DFT results

Q: What does HSE give for N on O's site next to Na on Mg's site in MgO in Fm-3m?
A: The binding energy (energy released on pairing) for (N<sub>O</sub>–Na<sub>Mg</sub>)<sup>3+</sup> from N<sub>O</sub><sup>3+</sup> + Na<sub>Mg</sub><sup>0</sup> is 2.26 eV, the binding energy (energy released on pairing) for (N<sub>O</sub>–Na<sub>Mg</sub>)<sup>0</sup> from N<sub>O</sub><sup>+</sup> + Na<sub>Mg</sub><sup>-</sup> is 0.70 eV, the binding energy (energy released on pairing) for (N<sub>O</sub>–Na<sub>Mg</sub>)<sup>-</sup> from N<sub>O</sub><sup>0</sup> + Na<sub>Mg</sub><sup>-</sup> is 0.14 eV and the binding energy (energy released on pairing) for (N<sub>O</sub>–Na<sub>Mg</sub>)<sup>2-</sup> from N<sub>O</sub><sup>-</sup> + Na<sub>Mg</sub><sup>-</sup> is -0.92 eV.

Q: What does PBEsol+DMFT give for Fe<sub>3</sub>PdB<sub>2</sub> (iron palladium boride) in No. 42?
A: The maximum long-time d-shell magnetic moment in the paramagnetic phase is 1.743 μB, the largest instantaneous d-shell magnetic moment is 2.306 μB and the quasiparticle mass renormalization is 3.403.

Q: What does r2SCAN+rVV10 give for the (011) surface of SrLaAgTe3 in Cmcm (ending in Ag over Te, from the bulk band edges)?
A: The surface electron affinity (EA) is 4.3 eV.

Q: What does r2SCAN+rVV10 give for K<sub>2</sub>ZrS<sub>4</sub> (potassium zirconium sulfide) in No. 61?
A: The m<sub>e</sub>* along b is 5.0 m₀, the effective mass of electrons along the crystallographic a axis is 5.3 m₀ and the electron effective mass along the c axis is 15 m₀.

Task: estimate the HSE result for the Hf-Zr-Ru-Rh compound Hf<sub>2</sub>Zr<sub>2</sub>RuRh<sub>3</sub> in No. 8.
Answer: calculated E<sub>g</sub> 0.0 eV

Task: estimate the r²SCAN result for Nb<sub>6</sub>GaGe (niobium gallium germanide) in No. 200.
Answer: Nb 4d partial density of states at the Fermi level per eV per Nb atom 1.63, Ga 4s partial density of states at the Fermi level per eV per Ga atom 0.041, Ga 4p partial density of states at the Fermi level per eV per Ga atom 0.53, Ge 4s partial density of states at the Fermi level per eV per Ge atom 0.051 and Ge 4p partial density of states at the Fermi level per eV per Ge atom 0.37

Q: What does r²SCAN give for a (100) slab of Nd<sub>2</sub>CdGe<sub>2</sub> (neodymium cadmium germanide) in No. 127 (top layer Cd, then Ge and, on the other side, top layer Ge, then Nd)?
A: The avg. surface energy γ<sub>s</sub> is 1.10 J/m2 and the mean direction-averaged surface stress (tensile positive) is 0.5 N/m.

Task: estimate the r²SCAN result for a (001) slab of Sr<sub>2</sub>PdO<sub>3</sub> (strontium palladium oxide) in No. 71.
Answer: surface ionization potential 3.0 eV

Q: What does r²SCAN give for a (110) slab of Bi<sub>2</sub>WO<sub>6</sub> (bismuth tungsten oxide) in No. 41?
A: The surface ionization potential is 6.4 eV.

Task: estimate the r2SCAN+rVV10 result for Ca2MgSbAs in Cmc21.
Answer: modulus of rigidity (G) 28.2 GPa, elastic modulus (E) 69.9 GPa, negative ratio of transverse to axial strain 0.24, density 3.62 g/cm^3, bulk modulus (K) 43.5 GPa and Ranganathan–Ostoja-Starzewski anisotropy index 0.34

Q: What does r2SCAN+rVV10 give for Cr1 Sb1 Se3 in No. 62?
A: The magnetic polarization J is 0.30 T.
Experimentally, it has a net moment of 0.6 μB/atom (at 1.8 K, by magnetometry, on a polycrystal).

Task: estimate the GGA-PBEsol result for the Cu<sub>Rh</sub> defect (site 1 of 2) in Nb-Rh compound NbRh in No. 51 (1 in 12).
Answer: substitution energy E<sub>sub</sub> 1.1 eV

Q: What does GGA-PBEsol give for Mo<sub>3</sub>B<sub>4</sub> (molybdenum boride) in No. 71?
A: The density is 8.28 g/cm^3, the decomposition energy (negative if stable) is 47 meV per atom and the DOS(E<sub>F</sub>) is 0.45 per eV per atom.

Task: estimate the HSE06 + SOC result for holes in ScAlO3 perovskite in Pnma.
Answer: highest power factor normalised by the relaxation time at 300 K 6.8 ×10¹⁰ W/(m K² s), highest power factor normalised by the relaxation time at 600 K 21 ×10¹⁰ W/(m K² s) and highest power factor normalised by the relaxation time at 900 K 33 ×10¹⁰ W/(m K² s)

Q: What does HSE give for glassy gallium-arsenic-tellurium (13 at.% Ga, 21 at.% As and 66 at.% Te) (remark: a learned potential made the glass)?
A: The calculated E<sub>gap</sub> (excl. tail states) is 1.300 eV.

Task: estimate the HSE06 + SOC result for the SiSn (6.25% Sn)/SiGe (25% Ge) interface (substrate: Si(001)).
Answer: band offset CBM(Si<sub>0.75</sub>Ge<sub>0.25</sub>) − CBM(Si<sub>0.9375</sub>Sn<sub>0.0625</sub>) 0.099 eV, band offset VBM(Si<sub>0.9375</sub>Sn<sub>0.0625</sub>) − VBM(Si<sub>0.75</sub>Ge<sub>0.25</sub>) -0.009 eV, calculated bandgap of Si<sub>0.9375</sub>Sn<sub>0.0625</sub> 0.846 eV and calculated bandgap of Si<sub>0.75</sub>Ge<sub>0.25</sub> 0.935 eV

Task: estimate the r2SCAN-L result for GdFeO3-type BaZrS<sub>3</sub>.
Answer: calculated direct band gap 1.29 eV
Experimentally, it has a band gap of 1.78 eV (powder, diffuse reflectance).

Task: estimate the r²SCAN result for Ba2SnTaO6 in I4/m.
Answer: Ba-site V<sub>zz</sub> -3.60 ×10²¹ V/m², asymmetry parameter η of the Ba EFG tensor 0.00, magnitude of e²qQ/h at the Ba site 20.5 MHz, highest pure quadrupole resonance frequency of barium 10.3 MHz, Sn-site V<sub>zz</sub> 0.42 ×10²¹ V/m² and asymmetry parameter η of the Sn EFG tensor 0.00

Task: estimate the r²SCAN result for huntite-type YAl<sub>3</sub>(BO<sub>3</sub>)<sub>4</sub>.
Answer: fixed-lattice dE_VBM/dT at 300 K 0.14 meV/K, fixed-lattice zero-point renormalisation of the valence band edge 684 meV and fixed-lattice ΔE<sub>VBM</sub>(300 K) 716 meV

Q: What does r2SCAN+rVV10 give for glassy Si<sub>35</sub>Mg<sub>8.8</sub>O<sub>11.2</sub>N<sub>45</sub> (remark: a learned potential made the glass; this method failed its lab check; its conductivities tend to be low)?
A: The Allen-Feldman thermal conductivity at 300 K is 1.32 W/(m K) and the D<sub>th</sub> at 300 K is 0.619 mm²/s.

Q: What does N12 give for In2MnZnF6 in Fm-3m (-1% uniaxial strain along [110])?
A: The highest spin magnetic moment among all atomic sites is 4.514 μB.

Task: estimate the r²SCAN result for ordered In<sub>0.75</sub>Ga<sub>0.25</sub>As in No. 38.
Answer: volume per atom 27 A^3/atom

Task: estimate the r2SCAN + SOC result for HgAl2Cl8 in C2/c.
Answer: hole-band spin splitting 0.00 meV, VB spin-splitting coefficient α 0.00 eV Å, energy separation of the spin-split conduction bands 0.00 meV and spin-splitting coefficient α for conduction electrons 0.00 eV Å

Q: What does r2SCAN+rVV10 give for cubic NaCl(110) on a hexagonal CaP(10-10) substrate, coincidence cell 2?
A: The work of interfacial separation is 0.853 J/m2, the shortest nearest-neighbour distance across the interface is 2.75 Å and the interface dipole is 0.289 eV.